{"formula": "ScAl2", "sg": "Cmmm", "xc": "DFT-r2SCAN", "electric field gradient Vzz at Sc [×10²¹ V/m²]": -0.56, "EFG asymmetry parameter η at the Sc site": 0.58, "magnitude of e²qQ/h at the Sc site [MHz]": 2.96, "frequency of the uppermost Sc NQR line [MHz]": 0.612}
{"formula": "HfInTe2", "sg": "R3m", "xc": "r²SCAN+rVV10", "plasma energy [eV]": 3.08, "vF,rms [×10⁵ m/s]": 4.80, "ρ0 × λ [×10⁻¹⁶ Ω m²]": 26.8, "minimum plasma frequency [eV]": 2.01, "highest plasma frequency ωp in any direction [eV]": 3.49, "product of bulk resistivity and mean free path (ρ0λ) along the optimal axis [×10⁻¹⁶ Ω m²]": 21.1}
{"formula": "RbLiO", "sg": "Pnma", "xc": "DFT-r2SCAN", "occupation n_4p per Rb atom": 5.9, "occupied Rb 4p band center relative to the valence band maximum [eV]": -10.70, "occupation n_2p per O atom": 5.5, "occupied O 2p band center relative to the valence band maximum [eV]": -0.65}
{"formula": "La2O2(CO3)", "sg": "Ama2", "case": "electrons", "xc": "r²SCAN+SOC", "Seebeck coefficient (1e+18 cm⁻³ doping, 900 K) [μV K⁻¹]": -735, "Seebeck coefficient (1e+19 cm⁻³ doping, 900 K) [μV K⁻¹]": -537, "Seebeck coefficient (1e+20 cm⁻³ doping, 900 K) [μV K⁻¹]": -339, "Seebeck coefficient (1e+21 cm⁻³ doping, 900 K) [μV K⁻¹]": -146}
{"formula": "Ta2VFe3", "sg": "P63/mmc", "xc": "DFT-r2SCAN", "remark": "doubtful", "electronic density of states near the Fermi level (within about 0.4 eV) [states/eV per atom]": 0.810, "DOS spin polarization near EF [%]": 20.63, "largest local spin magnetic moment μ_spin [Bohr magnetons]": 2.276}
{"formula": "TaYON2", "sg": "P1", "xc": "r²SCAN+SOC", "spin-orbit-induced spin splitting in the valence band [meV]": 7, "valence-band linear Rashba/Dresselhaus spin-splitting coefficient [eV Å]": 0.06, "ΔSO (conduction band) [eV]": 0.25, "magnitude of the conduction-band spin splitting [meV]": 10, "k-linear conduction-band spin-splitting coefficient [eV Å]": 0.22}
{"formula": "AlGaAg2Se4", "sg": "I-42m", "xc": "PET-OMAD-S+D3(BJ) (machine-learned potential)", "lowest zone-center optical phonon frequency (negative if imaginary) [cm⁻¹]": 40.75}
{"formula": "CuPt-ordered AlInP2", "xc": "PBEsol0", "calculated bandgap energy [eV]": 2.65, "measured": "In0.5Al0.5P (zincblende random alloy, F-43m): smallest direct gap = 2.6 eV (film, low-temperature optical absorption)"}
{"formula": "ZnGa4", "sg": "P4/mmm", "xc": "DFT-r2SCAN", "electric field gradient Vzz at Zn [×10²¹ V/m²]": 0.43, "EFG asymmetry parameter η at the Zn site": 0.00, "magnitude of e²qQ/h at the Zn site [MHz]": 1.26, "frequency of the uppermost Zn NQR line [MHz]": 0.379, "electric field gradient Vzz at Ga [×10²¹ V/m²]": 2.16, "EFG asymmetry parameter η at the Ga site": 0.06}
{"formula": "AgNa2SbI6", "sg": "R3", "xc": "r²SCAN+rVV10", "Ag–I nearest-neighbor distance [Å]": 2.98, "Sb–I nearest-neighbor distance [Å]": 3.02, "Na–I nearest-neighbor distance [Å]": 3.12}
{"formula": "HfTi4Rh5", "sg": "P4/mmm", "xc": "DFT-r2SCAN", "unscreened Drude plasma frequency ħω_p [eV]": 4.33, "lowest unscreened intraband plasma energy over electric-field directions [eV]": 2.80, "lowest plasmon excitation energy [eV]": 11.29, "αs (opaque sample) [%]": 43, "T_vis of a 10 nm film [%]": 30, "hyperbolic bandwidth [eV]": 0.00}
{"formula": "sodium hexafluorostannate", "sg": "P-31m", "case": "at the lattice parameters of Na2TiF6", "xc": "HSE06+BSE", "EB of the lowest-lying direct exciton [eV]": 2.738, "lowest dipole-allowed exciton energy [eV]": 5.617, "589 nm refractive index with excitonic contributions included": 1.475}